Calculated properties

We ran DFT (LDA) on Pb substituting for Al (Pb_Al) in zinc blende AlSb (1 in 27) (remark: doubtful) and found that its net spin magnetic moment per cell is 0.000 μ_B and its largest local spin magnetic moment μ_spin is 0.000 μ_B.
When cubic MgMn₃Te₄ in P4̄3m is calculated with DFT (r2SCAN) (remark: not the ground state), the enthalpy of formation is -0.69 eV per atom.
In the lab, NdFeO3 (Pnma) shows an optical gap of 2.06 eV (orthorhombic). We ran r²SCAN0 on NdFeO3 in Pnma (on the r2SCAN+U structure) (remark: 4f levels left out) and found that its calculated Eg (direct) is 5.10 eV.
When monoclinic Nb₄V₂Ga₃N₃ in C2/c is calculated with DFT (r2SCAN), the Nb 4d contribution to N(EF) in states per eV per Nb atom is 0.57, the V 3d contribution to N(EF) in states per eV per V atom is 0.91, the Ga 4s contribution to N(EF) in states per eV per Ga atom is 0.034, the Ga 4p contribution to N(EF) in states per eV per Ga atom is 0.12 and the N 2p contribution to N(EF) in states per eV per N atom is 0.11.
We ran MACE-MPA-0 (machine-learned potential) on tetragonal RbHI₂ in I4/mcm and found that its V/N is 39.6 Å³ per atom.
We ran r²SCAN+rVV10 and r²SCAN on trigonal Ca₂Bi₂Se₅ in P3̄m1 and found that its band center of the strongest IR absorption is 107 cm^-1, its intensity of the strongest infrared line is 892 km/mol, its sum of IR intensities is 3265 km/mol and its largest ωLO among the polar modes is 264 cm^-1.
We ran TM on tetragonal IrPt in P4/nmm and found that its V/N is 14.6 Å³ per atom.
In the lab, unstrained TiCo2Ge (Fm-3m) shows a saturation moment per atom of 0.4975 μB (polycrystal, 2 K, SQUID-VSM saturation magnetization). When L21 TiCo₂Ge (+1% biaxial strain in the (110) plane) is calculated with mTASK (remark: doubtful), the net spin moment is 0.50 Bohr magnetons per atom.
When monoclinic K₂LiTiBr₆ in P2₁/c is calculated with r²SCAN+U+rVV10, the Vzz at the K nucleus is 0.56 ×10²¹ V/m², the ηQ(K) is 0.77, the unsigned quadrupole coupling constant (QCC) of K is 0.815 MHz, the max. NQR freq. (K) is 0.446 MHz, the Vzz at the Li nucleus is -0.019 ×10²¹ V/m² and the ηQ(Li) is 0.30.
When rhombohedral K₄CdAs₂ in R3̄m is calculated with r²SCAN+rVV10 and r²SCAN, the Fröhlich α (electrons) is 1.17, the electron-polaron binding energy Eb is 21 meV, the polaron effective mass m*p (electron) is 0.31 m₀, the Fröhlich polaron coupling constant for holes is 3.67, the polaron binding energy for holes is 67 meV and the effective LO phonon energy ħω_LO is 17 meV.
We ran DFT (r2SCAN) on tetragonal Cs₅Hg₁₉ in I4/m (remark: metallic, and in good metals electrons carry most of the heat) and found that its Pugh ratio (K/G) is 3.32, its longitudinal acoustic velocity is 1.59 km s⁻¹, its speed of sound (transverse waves) is 0.74 km s⁻¹, its average sound velocity is 0.83 km s⁻¹, its Debye temperature θD is 77 K and its κph,min is 0.16 W/m-K.
We ran r²SCAN+rVV10 on monoclinic VS₂Cl₂ in C2/m and found that its effective mass of holes in the b direction is 4.4 m₀, its mh* normal to the bc plane is 6.0 m₀ and its hole effective mass along c is 15 m₀.
We ran DFT (r2SCAN) on tetragonal Rh₅Zn₂InB₂ in P4/mbm and found that its g(EF) is 0.26 per eV per atom.
When monoclinic BaMg₂Si₂O₇ in C2/c is calculated with diffusion Monte Carlo on cohesion (with LDA's fixed nodes), the diffusion Monte Carlo cohesive energy is 5.991 eV per atom.
We ran DFT (PBEsol) on monoclinic ordered In₀.₇₅Al₀.₂₅Sb₀.₇₅As₀.₂₅ in Cm (-1% uniaxial strain along [100]) and found that its min. optical phonon freq. at Γ (imag. as negative) is 42.41 cm^-1.
When monoclinic CaB₂S₄ in Cc is calculated with DFT (r2SCAN), the hydrostatic pressure coefficient of the energy gap is -50.8 meV/GPa, the calculated dE_g/d ln V is 1.84 eV, the calculated volume deformation potential of the minimum direct band gap is 1.58 eV and the K is 36.2 GPa.
When tetragonal GdPd₂P₂ in I4/mmm (on the lattice of GdNi2P2) is calculated with DFT (PBEsol), the DOS within ~0.2 eV of EF is 0.285 states/eV per atom, the spin polarisation near the Fermi level is -6.33 % and the largest local spin magnetic moment μ_spin is 6.722 μ_B.
When the (100) surface of Sr2ZrMoO6 in P21/c (on: cation) is calculated with DFT (r2SCAN) (remark: with the H2O split), the ΔE_ads(H₂O) at a metal/metalloid cation site is -2.05 eV and the cation-site adsorption energy of CO relative to that of H₂O is 0.66 eV.
When orthorhombic TiMoSi in Pnma is calculated with DFT (r2SCAN), the 3d orbital population per Ti atom (occupied states) is 2.9, the band center ε_3d − EF of occupied Ti states is -2.03 eV, the 4d orbital population per Mo atom (occupied states) is 5.4, the band center ε_4d − EF of occupied Mo states is -2.80 eV, the 3p orbital population per Si atom (occupied states) is 3.0 and the band center ε_3p − EF of occupied Si states is -3.67 eV.
When orthorhombic YSI in Pmmn is calculated with r²SCAN+rVV10, the enthalpy of formation is -2.27 eV per atom.
We ran DFT (r2SCAN) on rhombohedral Li₂Y₄Sc₂N₇ in R3̄m and found that its V/N is 12.7 Å³ per atom.
When hexagonal IrPd₂Zn₃Ga₃ in P6̄2m is calculated with DFT (r2SCAN), the Drude plasma energy ħΩ_p is 4.77 eV, the root-mean-square Fermi velocity is 6.74 ×10⁵ m/s, the product of electrical resistivity ρ and carrier mean free path λ is 16.0 ×10⁻¹⁶ Ω m², the lowest plasma frequency ωp is 4.13 eV, the maximum plasma frequency is 5.06 eV and the electrical resistivity times electron mean free path (ρ·λ) for transport along the best axis is 15.2 ×10⁻¹⁶ Ω m².
When rhombohedral Tl₂AgPu₃O₁₂ in R3̄m is calculated with r²SCAN+U, the E_hull is 229 meV/atom and the density is 8.17 g/cm^3.
We ran DFT (r2SCAN) on ZrV17B36 in P6/mmm and found that its V/N is 7.9 Å³ per atom.
When triclinic Cu₈MnTa₁₀F₆₀ in P1̄ is calculated with r²SCAN+U, the shear modulus μ is 3 GPa and the Young's modulus E is 7 GPa.
We ran hybrid DFT (HSE06) on ScCd2 in P6/mmm and found that its bulk elastic modulus is 66 GPa.
We ran r²SCAN+rVV10 on monolayer PtSe2 on Au(100) and found that its ideal work of separation (unrelaxed) is 0.884 J m⁻², its monolayer–substrate separation is 2.54 Å, its contact work function is 5.19 eV and its vacuum level (VL) shift due to the added sheet is -0.252 eV.
When a TaPd₃/AlN(0001) Schottky contact is calculated with DFT (r2SCAN), the specific interfacial energy is 2.01 J m⁻².
We ran DFT (r2SCAN) on trigonal Cs₂Al₂Sb₂O₇ in P3̄m1 (at 600 K) and found that its cubic anharmonicity of the forces at classical thermal amplitudes as a percentage of the harmonic term is 25, its percentage share of four-phonon interactions in the scattering of heat-conducting phonons is 20 and its off-diagonal contribution to lattice thermal conductivity in percent is 21.
When a two-dimensional crystal of SnInBiTe₄ (+2% uniaxial strain along a shortest lattice vector) is calculated with HSEsol, the calculated energy gap is 0.72 eV.
When tetragonal SrLa₂Sb₂ in P4/mbm is calculated with r²SCAN+rVV10, the Vzz at the La nucleus is -9.17 ×10²¹ V/m², the unsigned quadrupole coupling constant (QCC) of La is 45.7 MHz and the max. NQR freq. (La) is 9.33 MHz.
When wurtzite MgSe in P63mc (temperature: 300) is calculated with Boltzmann equation in r²SCAN+rVV10, the direction-averaged lattice thermal conductivity κL at 300 K from dispersion-corrected r2SCAN is 23.5 W/m-K, the r2SCAN BTE phonon thermal conductivity κph in the direction of poorest heat conduction at 300 K is 22.12 W/m-K, the r2SCAN Boltzmann-transport lattice thermal conductivity anisotropy (highest/lowest direction) at 300 K is 1.18, the average phonon linewidth-to-frequency ratio at 300 K from the Boltzmann transport equation with r2SCAN is 0.71 % and the coherence fraction κC/(κP + κC) at 300 K from r2SCAN BTE calculations is 0.17 %.